Computed values

crystal	symmetry	system	functional	remark	result	experiment
ZnIn2S4	P63mc	-3% uniaxial strain along [1-100]	r²SCAN+rVV10	-	energy relative to the unstrained cell 5.450 meV/atom; uniaxial stress, positive in tension -2.505 GPa	-
NbO	Pm-3m	at 6 GPa	PET-OMAD-S (machine-learned potential)	-	longitudinal speed of sound in a polycrystal 7.569 km/s; transverse speed of sound in a polycrystal 4.076 km/s; elastic Debye temperature 591.8 K	NbO (ordered defect NaCl, Pm-3m) at ambient pressure: Debye temperature 657 K (calorimetric, extrapolated to 0 K)
PtMgSi	Pnma, no. 62	-	r2SCAN	-	density 8.56 g/cm³; cohesive energy 4.79 eV/atom; states at Fermi level 0.27 per eV per atom	-
rock-salt magnesium monosulfide	-	+1% axial strain in the [001] direction	r2SCAN	-	energy relative to the unstrained cell 0.696 meV/atom; uniaxial stress, positive in tension 1.252 GPa	-
CuCrVO7	Cc	-	PBE	-	calculated least direct gap 0.80 eV	-
OsKO₄	I4̄, no. 82	-	r2SCAN	the magnetic order is undecided	net moment 0.17 μB per atom	-
aluminum(III) oxide (Al₂O₃)	-	film, in (0001) orientation,, thickness of about 13 Å, with substitution of the outermost Al by Sc	PBEsol	-	mean distance to the nearest neighbour 1.851 Å; height between the outermost atoms 12.18 Å; distance from a replaced site to the nearest atom of the rest of the film 1.882 Å	-
Mn₃Br₅	Pm, no. 6	-	r²SCAN+U	-	density 4.18 g/cm³; energy above competing phases 97 meV/atom	-
Be₂Ti₅B₄	Immm, no. 71	-	r2SCAN	-	volume 10.9 Å³ per atom	-
HgCaO₂	R3̄m, no. 166	-	HSE06	-	calculated least direct gap 4.31 eV; density 6.48 g/cm³; energy above competing phases -129 meV/atom	-
ZnCdSiTe₄	I4̄, no. 82	-	HSEsol	-	volume 30.2 Å³ per atom	-
cubic strontium difluoride	Fm3̄m, no. 225	+1.5% (110) biaxial strain	PBEsol	-	volume 16.3 Å³ per atom	unstrained SrF2 (Fm-3m): volume 16.26 Å³/atom (diffraction)
AgCO₃	C2/c, no. 15	-	rev-vdW-DF2	-	density 4.78 g/cm³; energy above competing phases -5 meV/atom; states at Fermi level 0.34 per eV per atom	-
GeBrF	P21/c	-	HSE06	-	calculated band gap 4.19 eV	-
Si₈C₇Ge	Pm, no. 6	[001] axis strained by +2.4%, remaining dimensions unchanged	PBE	-	density of states within about 0.4 eV of the Fermi level 0.080 states/eV per atom; energy relative to the unstrained cell 7.484 meV/atom; uniaxial stress, positive in tension 9.035 GPa	-
FeMnO₃	C2/m, no. 12	-	r²SCAN+U	-	energy of formation -1.80 eV per atom	-
KNaTe	P4/nmm	-	r2SCAN	-	calculated smallest direct gap 2.610 eV	-
AgNaC₂	P4/mmm, no. 123	-	r²SCAN+rVV10	-	density 3.59 g/cm³; energy above competing phases 420 meV/atom; cohesive energy 4.52 eV/atom	-
MnAs2O6	C2/c	-	r²SCAN+U	-	density 4.08 g/cm³	-
IrCa₂	Cmce, no. 64	-	r2SCAN	-	density 5.62 g/cm³; cohesive energy 4.06 eV/atom; states at Fermi level 0.41 per eV per atom	-
Sn₂PbF₆	P1̄, no. 2	-	r2SCAN	-	density 5.43 g/cm³; energy above competing phases 27 meV/atom; cohesive energy 4.06 eV/atom	-
thiospinel Sc₂MnS₄	-	-	r²SCAN+rVV10	-	net moment 0.00 μB per atom	-
NbMoO4	P21	-	r2SCAN	the magnetic order is undecided	net moment 0.00 μB per atom	-
VZrSi	I4/mmm, no. 139	-	PBE	-	bulk modulus 155 GPa	-
AlB2-type niobium diboride	-	(112̄0) plane strained biaxially by +2%, remaining dimensions unchanged	PBEsol	without LO-TO splitting	top optical phonon 786 cm⁻¹	-
CrTiSi₂ (100) surface	Imm2, no. 44	7.4 Å slab	PBEsol	doubtful	work function 3.78 eV	-
Cr₂KF₆	P1̄, no. 2	gap: HSE06, wavelength: 589, thickness: 500	r²SCAN+U with independent particles and HSE06's gap, at long wavelengths	-	long-wave refractive index by independent particles 1.49; long-wave birefringence by independent particles 0.033	-
4H-plumbous iodide	-	-	optB86b-vdW	-	calculated band gap 2.17 eV	PbI2 (P63mc): band gap 2.44 eV (nanostructure, 27 nm, band-edge photoluminescence peak wavelength)
NbSSe	R3m, no. 160	nanosheet, 2L	PBE+D3(BJ)	-	cleavage energy 0.62 J/m²	-
SnHgCa	P6₃mc, no. 186	-	PBE	-	density 7.34 g/cm³; energy above competing phases -40 meV/atom; cohesive energy 2.28 eV/atom; states at Fermi level 0.19 per eV per atom	-
ZrOs₂Si	Fm3̄m, no. 225	-	r²SCAN+rVV10	-	density 13.88 g/cm³; cohesive energy 7.44 eV/atom	-
MnCsSb₂	I4/mmm, no. 139	-	r²SCAN+rVV10	-	volume 34.2 Å³ per atom	-